Calculated properties

HSE06 run on BaP2HfO6 [R-3] finished: calculated band gap = 3.83 eV
optB88-vdW run on La₃TeS₂ [P3̄m1, No. 164] finished: calculated band gap = 0.00 eV
mBJ run on IrSbTe [Pca2₁, No. 29] finished: calculated band gap = 0.77 eV
N12 run on In₈Al₂N₈BiSb [Pm, No. 6] finished: calculated band gap = 0.00 eV
HSEsol run on Sr₂V₃O₁₈Se₅ [Pnma, No. 62] finished: calculated band gap = 3.91 eV
HSE06 run on C₁₁H₁₀O₅ [P2₁, No. 4] finished: calculated band gap = 4.24 eV
MGGAC run on Mo₃S₄Se₂ [P3m1, No. 156] finished: calculated band gap = 0.00 eV
HSE06 run on Sn₆SiO₈ [P6₃mc, No. 186] finished: calculated band gap = 2.54 eV
PBEsol run on Hg₃CdBe₃S₇ [R3m, No. 160] finished: calculated band gap = 0.28 eV
r²SCAN run on Al₃VZr₂ [P6₃/mmc, No. 194] finished: calculated band gap = 0.00 eV
HSE06 run on NaNbS6 [Cc] finished: calculated band gap = 2.47 eV
HSE06+D3(BJ) run on In2IClBr4 [P1] finished: calculated band gap = 3.25 eV
DD-RSH-CAM run on Ba₂SbNbO₆ [C2/m, No. 12] finished: calculated band gap = 2.62 eV
HISS run on PdTa₅ [P4/mmm, No. 123], (1 1 0) facet, 9.3 Å thick finished: calculated band gap = 0.00 eV
r2SCANh run on nickel oxide [Fm3̄m, No. 225] finished: calculated band gap = 4.02 eV [experimental value: optical gap 3.8 eV (at an unstated temperature, by optical reflectance)]
r2SCAN+rVV10 run on AuYSrTe₃ [Cmcm, No. 63] finished: calculated band gap = 0.91 eV
PBEsol run on Al₂CrMo₃C₂ [P3m1, No. 156] finished: calculated band gap = 0.00 eV
HSE06 run on SnSi₃O₆ [R3, No. 146], same cell size and shape as SnGe₃O₆ finished: calculated band gap = 2.79 eV
HSE06 run on WRh₂O₆ [P4₂/mnm, No. 136] finished: calculated band gap = 1.23 eV
HSE06 run on Ca3N2 [R-3c] finished: calculated band gap = 1.74 eV [experimental value: Ca3N2 (α, anti-bixbyite, Ia-3): band gap 1.55 eV]
evGW0@PBEsol run on Cs2PdHgBr6 [I4/mmm] finished: calculated band gap = 2.48 eV
HSE06 run on TeSO₄ [C2/c, No. 15] finished: calculated band gap = 3.69 eV
HSE06 run on TeI2 [I41/amd] finished: calculated band gap = 1.15 eV
HSE06 run on Sn₂AgSe₄ [Fd3̄m, No. 227] finished: calculated band gap = 0.00 eV